Simulation summary

We ran r²SCAN on RhTbGe2 (Immm) and found that its formation energy is -0.91 eV atom⁻¹.

When SnZn4Au3Ca2 (P-4m2) is calculated with r²SCAN, the imaginary part of the dielectric constant due to interband transitions at 0.5 eV is 91, the imaginary part of the dielectric constant due to interband transitions at 0.75 eV is 44, the imaginary part of the dielectric constant due to interband transitions at 1 eV is 34, the imaginary part of the dielectric constant due to interband transitions at 1.25 eV is 27, the imaginary part of the dielectric constant due to interband transitions at 1.5 eV is 23 and the imaginary part of the dielectric constant due to interband transitions at 2 eV is 19.

We ran B3LYP on SeO4 (C2/c) (remark: not the ground state) and found that its net spin moment is 0.40 Bohr magnetons per atom.

When Sn2Y2O5S2 (I4/mmm) is calculated with r2SCAN+rVV10, without spin-orbit coupling, over all directions, the effective mass of electrons is 0.34 mₑ.

We ran rMS-RPBEl on Si5C3 (R3m) (+1% uniaxial strain along [0001]) and found that its D(E) averaged from about 0.2 eV below to about 0.2 eV above EF is 0.161 states/eV per atom.

We ran vdW-DF3-opt1 on SrTaNO2 (Ima2) and found that its calculated band-gap energy is 0.92 eV. When SrTaNO2 (alloy, I4/mcm) is measured, the band gap is 2.2 eV.

We ran r2SCAN with HSE06 band edges on a zirconium-for-lanthanum substitution (Zr_{La}) in Cu3La3Sb4 (I-43d) (growth conditions giving the lowest defect formation energy) and found that its formation energy in the +1 charge state with the Fermi level at the valence band maximum is 0.39 eV and its formation energy in the 0 charge state with the Fermi level at the valence band maximum is 0.92 eV.

When Ga4Te3Se3 (P1) is calculated with PET-OMat-S (machine-learned potential), the atomic volume is 30.0 Å3/atom.

We ran r²SCAN on InSbTe2 (11-20) (R3m) (film 4.3 angstroms in thickness) and found that its surface EA is 3.49 eV.

We ran SCAN on Lu7CsS11 (Cmce) and found that its formation energy is -2.28 eV atom⁻¹.

We ran r²SCAN on RuRhSrO6 (P312) and found that its vib. free energy (50 K) is 66 meV atom⁻¹, its vib. free energy (100 K) is 64 meV atom⁻¹, its vib. free energy (200 K) is 54 meV atom⁻¹, its vib. free energy (298 K) is 37 meV atom⁻¹, its vib. free energy (600 K) is -52 meV atom⁻¹ and its vib. free energy (1000 K) is -225 meV atom⁻¹.

We ran r2SCAN+rVV10 on Cu3K2FrAs2 (R-3m) and found that its Vzz at the Fr nucleus is -12.6 ×10²¹ V/m², its EFG asymmetry parameter η at the Fr site is 0.00, its Vzz at the K nucleus is 1.31 ×10²¹ V/m², its EFG asymmetry parameter η at the K site is 0.00, its magnitude of CQ(K) is 1.90 MHz and its maximum potassium nuclear quadrupole resonance (NQR) frequency is 0.952 MHz.

When HgK2Rb3Sb2 (R-3m) is calculated with HSE, the formation energy is -0.38 eV atom⁻¹.

We ran GGA-PBEsol on NiPtFe4 (Cmmm) (ε_biax = +0.8% in the (001) plane) and found that its lattice constant a is 3.580 Å, its b-axis length is 11.32 Å, its lattice parameter c is 3.522 Å, its theoretical density is 11.10 g/cm^3, its average nearest-neighbor distance is 2.511 Å and its shortest Ni–X distance (X in the first shell) is 2.511 Å.

When ZrSr4N4 (P-1) is calculated with r2SCAN's bands fitted to HSE06's (with spin-orbit coupling), the Eg of the adopted band structure in HSE06 with spin-orbit interaction is 1.79 eV.

We ran GGA-PBEsol on magnesium gallium oxide (Pnma) (remark: doubtful) and found that its directionally averaged hole effective mass (harmonic mean) is 5.141 mₑ.